Calculated properties

We ran r²SCAN with HSE06 band edges on a Ta-for-Ga substitution in GaN (remark: further charges may be stable) and found that its transition level above valence band (+2/+1) is 2.78 eV and its transition level below conduction band (+2/+1) is 0.42 eV.

When Pb3GeS3Se (space group Pmmm) (on the lattice of SnPb3S3Se) is calculated with PBEsol (remark: without LO-TO splitting), the highest zone-center phonon frequency is 193 cm⁻¹.

We ran r2SCAN on K6U5O23As2 (space group P21/c, #14) and found that its volume is 16.8 Å³ per atom.

When ZrGe2O6 (space group P-31m, #162) is calculated with LDA, the net magnetic moment is 0.00 μB per atom.

When HfAg3H7 (space group Fmm2, #42) is calculated with M06, the calculated smallest direct gap is 2.938 eV.

We ran r2SCAN on Yb2Te2S2O13 (space group P-1) and found that its mean Bader charge (Yb) is 2.30 e, its mean Bader charge (Te) is 2.43 e, its mean Bader charge (S) is 4.13 e and its mean Bader charge (O) is -1.36 e.

When the (011) face of GaMgSbSe (space group Pmn21, #31) is calculated with r²SCAN+rVV10 (remark: may be polar), the surface energy is 0.80 J/m².

We ran r²SCAN with HSE06 band edges on the InGaAs2(001)/ScGa2 interface (remark: this method failed its lab check) and found that its electron barrier is -0.22 eV and its hole barrier is 0.74 eV.

When Lu2GeO5 (space group C2/c, #15) (temp. 600 K) is calculated with r2SCAN, the median free path (heat carriers) is 9.6 nm, the median speed (heat carriers) is 2.3 km/s and the median lifetime (heat carriers) is 3.9 ps.

When CuLaSi (space group P63/mmc, #194) is calculated with PBEsol, the density is 6.155 g/cm³, the mean distance to the nearest neighbour is 2.668 Å, the lattice constant a is 4.188 Å, the lattice constant c is 8.189 Å and the mean distance from the La site to its 12 nearest neighbours is 3.168 Å. Experiment gives CuLaSi (P63/mmc) a = 4.265, c = 8.154 Å (diffraction).

We ran r2SCAN on ordered Sn0.5Ge0.5 (space group R-3m, #166) (under biaxial strain of -1% in the (0001) plane) and found that its strain normal to the (0001) plane is 0.549 %.

We ran HSE06+BSE on CdRuSrH6 (space group Cm, #8) and found that its energy of the lowest bright exciton is 3.002 eV and its refractive index at 589 nm with excitons is 2.452.

We ran r2SCAN on IrKRb2F6 (space group C2/m, #12) and found that its mean electron effective mass is 3.60 electron masses.

When SnIn6Ba (space group P4/mmm, #123) is calculated with r2SCAN, the shear modulus is 13 GPa and the Young's modulus is 34 GPa.

We ran r²SCAN+rVV10 on SiO2(100) (P41212) deposited on CuInS2(101) (I-42d) and found that its shortest distance across is 2.09 Å.

We ran r2SCAN on Sn3Pt2PdYLa2 (space group Amm2, #38) and found that its plasma frequency is 2.61 eV, its rms Fermi velocity is 4.25 ×10⁵ m/s, its resistivity times mean free path is 32.0 ×10⁻¹⁶ Ω m², its lowest plasma frequency is 2.08 eV, its highest plasma frequency is 3.21 eV and its resistivity times mean free path along best axis is 20.6 ×10⁻¹⁶ Ω m².

When Be2KBO3H2 (space group R32, #155) is calculated with r2SCAN, the formation energy is -1.90 eV per atom.

We ran r²SCAN+rVV10 on TeSeO (space group P21/m, #11) and found that its electrons per atom (filled shells, O 2p) is 4.9 and its band centre from the valence band top (filled shells, O 2p) is -3.89 eV.

When Ba2SnTe2F2 (space group P-4m2) is calculated with r²SCAN+rVV10, the formation energy is -2.42 eV per atom.

We ran r²SCAN+rVV10 with HSE06 band edges on an Ag monovacancy in kesterite SnZnAg2Te4 (Wyck. 2a, frac. coords. 0 0 0, most defect-favoring growth limit) and found that its formation energy with Fermi level at valence band top (charge 0) is 0.55 eV and its formation energy with Fermi level at valence band top (charge -1) is 0.59 eV.

When BaSrMg2Co2Ga4 (space group P4/mmm) (1 + 1 superlattice) is calculated with PBEsol, the bulk modulus is 65 GPa.

When FeCo(110) (Pm-3m) deposited on Ar(100) (Fm-3m) is calculated with r²SCAN+rVV10, the shortest distance across is 3.55 Å and the interface dipole is 0.421 eV.

When a neutral N monovacancy in Al2Hf6N (space group Fm-3m, #225) (pure-element reservoirs, 36-atom supercell) is calculated with PBEsol, the formation energy is 3.35 eV.

We ran r2SCAN on ordered Hf0.5Zr1.5Ge (space group Fmm2, #42) and found that its states at Fermi level with spin-orbit coupling is 0.46 per eV per atom.